Simulation summary

PBEsol+DMFT gives Sr2CuO3 (space group Immm) (+1% uniaxial strain along [001]) (remark: doubtful: the run may have ended in a false, metastable or unconverged electronic or spin state) a Sommerfeld constant of 2.868 mJ/(mol K²).

r2SCAN gives ZnHf3N (space group No. 63) a distance to the convex hull of 0.0 meV per atom, a cohesive energy per atom of 6.05 eV/atom, a density of states at the Fermi level of 0.61 per eV per atom, a band-structure Sommerfeld coefficient γ_band of 7.25 mJ/(mol K²), a mass density of 12.53 g/cc and a ΔHf (incl. SOC) of -0.980 eV/atom.

r2SCAN gives ordered PbZr0.25Ti0.75O3 (space group No. 107) a vibrational entropy at 50 K of 15.5 J/(mol K), a vibrational entropy at 100 K of 41.5 J/(mol K), a vibrational entropy at 200 K of 89.0 J/(mol K), a vibrational entropy at 298 K of 126.5 J/(mol K), a vibrational entropy at 600 K of 204.0 J/(mol K) and a vibrational entropy at 1000 K of 265.5 J/(mol K).

PET-OMAD, anharmonic (SCPH), at 300 K, on a structure that the potential relaxed and DFT didn't predicts that cubic antiperovskite Ca3SbN (temperature: 300) has a volume at 300 K from SCPH with a machine-learned potential of 22.46 Å^3/atom and a SCPH vibrational entropy S_vib at 300 K (MLIP) of 152.0 J/(mol K). Experimentally, it has a volume of 22.87 Å³/atom (diffraction).

r2SCAN predicts that Fe4Zr3Ge4 (space group No. 71) has a distance to the convex hull of 36 meV per atom, a cohesive energy per atom of 5.14 eV/atom, a density of states at the Fermi level of 0.49 per eV per atom, a band-structure Sommerfeld coefficient γ_band of 12.6 mJ/(mol K²) and a mass density of 7.58 g/cc.

r2SCAN gives Ga3PdBa2Ge4 (space group No. 115) a distance to the convex hull of 93 meV per atom, a cohesive energy per atom of 3.69 eV/atom, a density of states at the Fermi level of 0.31 per eV per atom, a band-structure Sommerfeld coefficient γ_band of 7.2 mJ/(mol K²) and a mass density of 6.57 g/cc.

PBEsol+DMFT gives Zn3Ru2La (space group No. 191) a Sommerfeld constant of 10.944 mJ/(mol K²).

r2SCAN gives Zn7CuSr2 (space group No. 115) a distance to the convex hull of 37 meV per atom, a cohesive energy per atom of 1.98 eV/atom, a density of states at the Fermi level of 0.48 per eV per atom, a band-structure Sommerfeld coefficient γ_band of 11.3 mJ/(mol K²) and a mass density of 5.86 g/cc.

PBEsol+DMFT predicts that W2V2CN (space group No. 119) has a Sommerfeld constant of 8.892 mJ/(mol K²).

r2SCAN predicts that GaRu2LaC (space group No. 63) has a distance to the convex hull of 0.0 meV per atom, a cohesive energy per atom of 5.82 eV/atom, a density of states at the Fermi level of 0.85 per eV per atom, a band-structure Sommerfeld coefficient γ_band of 10.05 mJ/(mol K²) and a mass density of 8.39 g/cc.

r2SCAN+U gives NiAgF3 (space group No. 167) a vibrational entropy at 50 K of 18.5 J/(mol K), a vibrational entropy at 100 K of 51.0 J/(mol K), a vibrational entropy at 200 K of 108.0 J/(mol K), a vibrational entropy at 298 K of 150.0 J/(mol K), a vibrational entropy at 600 K of 231.5 J/(mol K) and a vibrational entropy at 1000 K of 294.0 J/(mol K).

r2SCAN predicts that Rh3CoSc4 (space group No. 47) has a distance to the convex hull of 3 meV per atom, a cohesive energy per atom of 5.52 eV/atom, a density of states at the Fermi level of 0.29 per eV per atom, a band-structure Sommerfeld coefficient γ_band of 5.36 mJ/(mol K²) and a mass density of 6.95 g/cc.

r2SCAN+rVV10 predicts that MnCuTlTe2Se (space group No. 11) has a distance to the convex hull of 44 meV per atom, a cohesive energy per atom of 3.33 eV/atom, a density of states at the Fermi level of 0.37 per eV per atom, a band-structure Sommerfeld coefficient γ_band of 5.28 mJ/(mol K²), a mass density of 7.29 g/cc and a ΔHf (incl. SOC) of -0.370 eV/atom.

r2SCAN, harmonic, at constant volume gives Nb2PbO6 (space group No. 60) a r2SCAN harmonic phonon heat capacity at 298 K of 174.6 J/(mol K).

PBEsol+DMFT predicts that NbHfPb2O6 (space group No. 225) has a Sommerfeld constant of 16.65 mJ/(mol K²).

r2SCAN+rVV10 gives As45Se38S17 glass (at.%) (remark: a learned potential made the glass) a S_vib at T = 300 K of 4.73 k_B per atom and a zero-point energy of 29.5 meV per atom.